compound; space group; system; functional; result; measured
LaAg2BiS4; P2/m; electrons; HSE06 + spin-orbit coupling; "peak τ-scaled power factor σS²/τ at 300 K 8.9 ×10¹⁰ W/(m K² s); peak τ-scaled power factor σS²/τ at 600 K 22 ×10¹⁰ W/(m K² s); peak τ-scaled power factor σS²/τ at 900 K 34 ×10¹⁰ W/(m K² s)"; -
Nb₄SnC₂As; #187; -; r2SCAN; "CIE 1976 lightness 77; a* -3; yellowness (b*) 6; C*_ab 7"; -
BeCu₂GeTe₄; #82; -; HSE06; "lattice parameter along the a axis 5.942 Å; c lattice constant 11.62 Å; mass per unit volume 5.821 g/cc; average nearest-neighbor distance 2.499 Å"; -
NaSnO(AsO4); C2/c; (110) surface; r2SCAN+rVV10; E_surf 0.92 J/m²; -
Os(0001) deposited on SrHfO₃(001) (orthorhombic perovskite structure); -; -; r2SCAN+rVV10 with HSE06 band edges; Schottky barrier to the conduction band 2.16 eV; -
ScMgPd₄Sn₂; #166; -; r2SCAN; cell volume per atom 17.1 Å³/atom; -
K₂Pt(CN)₄Br₂; #14; -; r2SCAN; "c-axis hole mass m_h,c 1.4 m_0; m_h* along b 3.2 m_0"; -
MnRuRhGe; F-43m; -; vdW-DF2; lowest zone-center optical phonon frequency (negative if imaginary) 155.9 cm⁻¹; -
BaMg₃₀MnO₃₂; #123; -; r2SCAN+U shifted to the HSE06 gap; "optical absorption edge at 1 μm⁻¹ (direct transitions only) 5.90 eV; calculated excess of the optical onset over the energy gap 1.91 eV; optical absorption edge at 10 μm⁻¹ (direct transitions only) 6.54 eV; direct contribution to the absorption coefficient at 589 nm 0.00 per μm; ideal solar conversion efficiency of a 0.5 micron thick PV cell without phonon-assisted absorption 0.0 %"; -
rock-salt KF(100)/aragonite-type NdBO₃(100) junction; -; -; r2SCAN+rVV10; "ideal work of separation 0.721 J/m²; shortest interatomic distance across the interface 2.33 Å; interfacial dipole -2.33 eV"; -
PbMg2O4; Pbam; (101) surface; r2SCAN; E_surf 1.13 J/m²; -
Sr2ZnPoO6; C2/m; -; r2SCAN; "energy above the hull (EAH) 0.0 meV atom⁻¹; cohesive energy E_c 4.42 eV per atom; mass per unit volume 6.76 g/cc; heat of formation with spin-orbit effects included -1.923 eV per atom"; -
TiPdIn2; P4/mmm; -; r2SCAN; "real part of the dielectric function at 633 nm 1.6; ε″(633 nm) 14"; -
TiTaMn2; P4/mmm; -; r2SCAN; "reflectivity at 450 nm 58 %; reflectivity at 550 nm 55 %; reflectivity at 633 nm 53 %; reflectivity at 650 nm 52 %"; -
Ca₅LaIn₆; #65; -; r2SCAN; "C11 83.6 GPa; C12 4.6 GPa; C13 32.1 GPa; C22 82.8 GPa; C23 34.5 GPa; C33 54.2 GPa"; -
KHTeOF₄; #4; (001) surface plane, outermost layer F, subsurface TeF; r2SCAN; tensile surface stress τ averaged over in-plane directions 0.3 N/m; -
Cs₃ScAs₂; #72; -; r2SCAN+rVV10; calculated electronic band gap 0.92 eV; -
La₈Au₂C; #12; -; r2SCAN; "elastic shear modulus 14.7 GPa; modulus of elasticity 37.4 GPa; Poisson's ratio σ 0.27; mass per unit volume 7.10 g/cc; hydrostatic bulk modulus 25.5 GPa; universal anisotropy factor A_U 1.1"; -
1T-ZrSe₂; #164; -; HSEsol; calculated electronic band gap 0.87 eV; band gap = 1.18 eV
Ca₂AuZnN; #11; -; r2SCAN; total DOS at the Fermi energy calculated with SOC 0.34 per eV per atom; -
ordered HgSe₀.₄Te₀.₆; #160; uniaxial strain ∥ [1-100]: +0.75%; r2SCAN; cell volume per atom 33.1 Å³/atom; -
Pd₂PtB; #44; -; r2SCAN; worst-axis ρ_0λ 14.7 ×10⁻¹⁶ Ω m²; -
K₄LiSn₂N₃; #139; -; r2SCAN; "mass per unit volume 2.68 g/cc; energy relative to competing phases 267 meV atom⁻¹; cohesive energy E_c 2.61 eV per atom; electronic density of states at the Fermi level N(E_F) 0.37 per eV per atom"; -
Ba₂AlV₂F₁₁; #145; -; r2SCAN+U; "E(VB) − E(VB−1) in the spin channel of the valence-band maximum 0.00 eV; depth of the opposite-spin valence-band top below the VBM 0.27 eV"; -